First-principles data

Zn5Rh6Ta (Cmmm) by r2SCAN meta-GGA -> states at the Fermi level 0.36 per eV per atom
Al2GaTi (I4/mmm) by r2SCAN meta-GGA -> colour CIELAB (L*) 79, colour CIELAB (a*) -4, colour CIELAB (b*) 1, colour CIELAB (C*) 4
Zn2GeSiN4 (P21), P on Si's site, in equilibrium with the phases into which the crystal would decompose by r2SCAN with HSE06 band edges -> formation energy with Fermi level at valence band top (charge +1) -2.17 eV, formation energy with Fermi level at valence band top (charge 0) 1.95 eV
Ba2BiMnS5 (Cmc21), at 300 K by r2SCAN+rVV10 -> lattice thermal conductivity within one 100 nm grain (a) 1.7 W/(m K), lattice thermal conductivity within one 100 nm grain (b) 0.50 W/(m K), lattice thermal conductivity within one 100 nm grain (c) 0.58 W/(m K)
CuHf4Si (P4/mcc) by r2SCAN meta-GGA -> absorption of a small sphere in water (400 to 700 nm) 17 μm²/μm³, absorption of a small sphere in water (700 to 1350 nm) 5.7 μm²/μm³
Ga3AlBa4O10 (Fmm2) by r2SCAN meta-GGA -> density 5.846 g/cm³, mean distance to the nearest neighbour 2.015 Å, lattice constant a 8.083 Å, lattice constant b 17.06 Å, lattice constant c 7.788 Å, mean distance from the Ba site to its 7 nearest neighbours 2.727 Å
Hg2Rb3Cl5F2 (I4/mmm) by r2SCAN+rVV10 -> mean Bader basin volume (Rb) 29.3 Å³, mean Bader basin volume (Hg) 18.7 Å³, mean Bader basin volume (Cl) 30.4 Å³, mean Bader basin volume (F) 20.9 Å³
Ag2Y3La (P4/mmm) by GGA-PBEsol -> bulk modulus 51 GPa
AlRuLa2 (P63cm) by r2SCAN meta-GGA -> mean interband ε2 from 800 to 2500 nm 36
Al3GaYN5 (Imm2) by r2SCAN meta-GGA -> lowest optical phonon at the zone centre (negative if imaginary) 89.83 cm⁻¹, mean electronic relative permittivity 5.167, long-wavelength refractive index (mean over directions) 2.273
Cd3BeTe4 (I-42m) by r2SCAN+SOC -> volume 31.6 Å³/atom
NiCoNbSi2 (F222) by r2SCAN meta-GGA -> calculated band gap 0.00 eV
farringtonite magnesium phosphate, at 600 K by r2SCAN meta-GGA -> frequency below which heat is carried (50%) 84 cm-1, frequency below which heat is carried (90%) 217 cm-1
cesium metaphosphate (Pnma) by HSE06 hybrid DFT -> calculated least direct gap 6.59 eV, density 3.45 g/cm³, energy above competing phases -65 meV/atom
Zr2OS (P63/mmc) by DFT-LDA -> density of states within about 0.2 eV of the Fermi level 0.354 states/eV per atom
carbon disulfide (P42/mnm), at 2 GPa by DFT-LDA (remark: without LO-TO splitting) -> top optical phonon 1525 cm-1; vs observed: CS2 (Cmce) at ambient pressure: highest zone-centre phonon = 1530 cm⁻¹ (ATR infrared)
Sn2ZnCuBa2 (P-6m2) by r2SCAN meta-GGA -> bulk modulus 41 GPa
Al5GaIr6 (Cmmm) by r2SCAN meta-GGA -> elastic constant (C11) 419 GPa, elastic constant (C12) 151 GPa, elastic constant (C13) 186 GPa, elastic constant (C22) 419 GPa, elastic constant (C23) 187 GPa, elastic constant (C33) 376 GPa
TaInNi2O6 (R3) by r2SCAN+U -> nearest neighbours (Ta–O) 1.93 Å, nearest neighbours (Ni–O) 2.02 Å, nearest neighbours (In–O) 2.09 Å
C8H8Br2CoN2S2 (C2/c) by r2SCAN+rVV10 -> volume 12.9 Å³/atom; vs observed: volume = 13.54 Å³/atom (293 K, diffraction)
CaTlBrCl2 (Cmcm) by r2SCAN+rVV10 -> quadrupole coupling size (Cl) 5.27 MHz, highest NQR line (Cl) 2.69 MHz
TiZrHf2N4 (C2/m), -3% biaxial strain in the (100) plane by SCAN -> density of states within about 0.2 eV of the Fermi level 0.333 states/eV per atom
GaMg2Ba2 (C2/c) by r2SCAN meta-GGA -> shear modulus 13.0 GPa, Young's modulus 32.9 GPa, Poisson ratio 0.26, density 3.80 g/cm³, hydrostatic bulk modulus 23.1 GPa, universal anisotropy index 0.45
HgInLaTe3 (Cmcm) by GGA-PBEsol -> shear modulus (Hill average) 7.91 GPa, Young's modulus (Hill average) 21.44 GPa, Poisson's ratio (Hill average) 0.356, longitudinal speed of sound in a polycrystal 2.213 km/s, transverse speed of sound in a polycrystal 1.048 km/s